DFT results

| compound | symmetry | case | expt. | functional | result |
|---|---|---|---|---|---|
| Hf2Zr3Ir3S | P63/mcm | - | - | r²SCAN | mass per unit volume 12.51 g/cm3; formation energy ΔE_cp relative to the most competing phases 73 meV per atom; cohesion energy 7.08 eV per atom; DOS at E_F 0.55 per eV per atom |
| AlCuRb₂Sb₂ | Pmmn | - | - | r²SCAN+rVV10 | mass per unit volume 4.29 g/cm3; cohesion energy 2.89 eV per atom |
| Cd₂PdSr | Cmcm | wavelength: 532, thickness: 10 | - | PBEsol, for the best-conducting or the mean polarisation | first plasmon energy E_p (best-conducting or mean polarisation) 7.90 eV |
| BiCdAsBr2 | P3m1 | - | - | r²SCAN, averaged at 300 K | direction-averaged hole mass 0.68 m_e |
| Cd₅Hg₆Sr₃Te₂ | R-3m | wavelength: 633, thickness: 10 | - | r²SCAN+rVV10, from the optical spectrum | ħω_p (Drude) 4.38 eV |
| GaLuLi₂ | Fm-3m | - | - | r²SCAN | mass per unit volume 6.38 g/cm3; formation energy ΔE_cp relative to the most competing phases 82 meV per atom; cohesion energy 2.84 eV per atom; DOS at E_F 0.17 per eV per atom |
| cubic K₂SiF₆ | - | 9 GPa | K2SiF6 (Fm-3m) at ambient pressure: volume 14.99 Å³/atom (diffraction) | LDA | V/N 10.9 Å³ per atom |
| GaAs, doped with 10^18.36 cm⁻³ Be, grown at 500 °C with anion share 0.57 | - | - | - | HSE (33% exact exchange) defect energies in mass action | log₁₀(p/cm⁻³) 18.36; dopant chemical potential relative to saturation -0.307 eV |